AsSF [P2₁/m], N replacing S (NS), in the growth that favours it most by r2SCAN+rVV10 with HSE06 band edges (remark: further charges may be stable) → defect formation energy ΔH_D,q (q = 0, E_F = E_V) 2.70 eV, defect formation energy ΔH_D,q (q = -1, E_F = E_V) 4.27 eV
Au₂Al₂Se₃S [C2] by r²SCAN → G-modulus 15.5 GPa, Young modulus 40.1 GPa, Poisson's ratio (μ) 0.30, density 6.30 g cm⁻³, modulus of hydrostatic compression 32.0 GPa, elastic anisotropy index Aᵁ 2.5
Na₂CdSnS₄ [I4̄], Sr replacing Na (SrNa) (site 2 of 2), 1 in 8 by r2SCAN+D3(BJ) (remark: doubtful) → total spin magnetic moment of the cell 0.441 μ_B, maximum local spin moment 0.037 μ_B
monoclinic LaNbO₄, +1.2% biaxial strain in the (001) plane by DD-PBE0 → computed direct band gap 6.157 eV; vs measured: LaNbO4 (C2/c): optical gap = 4.35 eV (from a fit that allows for excitons, at an unstated temperature, by diffuse reflectance, on a powder)
Zn₅Te₄S [Imm2], antisite Te on the Zn sublattice (TeZn), site 2a at 0 0 0 by r2SCAN+rVV10 with HSE06 band edges → zero-phonon line for hole capture in charge state -1 1.28 eV, E_rel (h⁺ capture at q = -1) 0.63 eV, mean phonon energy E_ph for capture of a hole by the -1 charge state 12 meV, lower limit of the Huang-Rhys parameter for hole capture at q = -1 52.1, classical NMP hole-capture barrier (initial charge state -1) 0.17 eV, emission peak energy for radiative hole capture in charge state -1 0.66 eV
Zr₃Co₂Cu₃ [P6̄2m] by r²SCAN → G-modulus 50.4 GPa, Young modulus 134 GPa, Poisson's ratio (μ) 0.33, density 7.71 g cm⁻³, modulus of hydrostatic compression 130 GPa, elastic anisotropy index Aᵁ 0.37
NbHf₂SiC₄ [P3m1] by r²SCAN (remark: without LO-TO splitting) → highest optical phonon frequency at Γ 713 cm-1
Nb7B4C4 [Immm], (101) surface, ending in B over Nb and C by r²SCAN → outward shift δz of outer B atoms with respect to mid-slab -0.19 Å
CaCuAl₂ [Cmcm] by r²SCAN → absorptive part of the interband relative permittivity at 3 eV 15, absorptive part of the interband relative permittivity at 5 eV 4.8
YOF [Pnma] by r²SCAN → frequency of the most intense IR-active phonon 264 cm-1, intensity of the strongest IR band 403 km/mol, summed IR intensity ΣI_IR 1783 km/mol, maximum polar-mode LO frequency ω_LO 591 cm-1
V5Fe6Al [Immm] by r2SCAN + spin-orbit coupling → magnetic hardness parameter √(K/(μ₀M_s²)) 0.70, upper limit of the energy product 29 kJ/m³, spin part of the magnetisation 0.38 T
amorphous Ge28Te62Se10 by r2SCAN+rVV10 (remark: a learned potential made the glass; this method failed its lab check; its conductivities tend to be low) → Allen–Feldman thermal conductivity κ_AF at T = 600 K 0.130 W m⁻¹ K⁻¹
(001)-oriented AlTa₂O₆ surface [P4₂/mnm], a half layer of AlO₂ termination above TaO₂, from the bulk band edges by HSE06 → surface IP 3.93 eV
Cs2Li2CeSe4 [C2/m] by r2SCAN+rVV10 → electron DOS mass m_de 29 m0, conduction-band effective DOS at 300 K 3.9e+21 per cm³, energy separation to the next conduction band 0.00 eV, effective mass of holes 1.3 m0, effective hole mass for density of states calculations 1.3 m0, 300 K effective density of valence-band states N_V 3.9e+19 per cm³
Y₈Ge₅Bi [I4̄] by r²SCAN → mean Bader basin volume V_Bader of Y 17.4 Å^3, mean Bader basin volume V_Bader of Ge 35.5 Å^3, mean Bader basin volume V_Bader of Bi 40.8 Å^3
TbNiC2 [Amm2] by r²SCAN → phonon energy ħω below which 50% of the resistivity ρ(77 K) arises 9.5 meV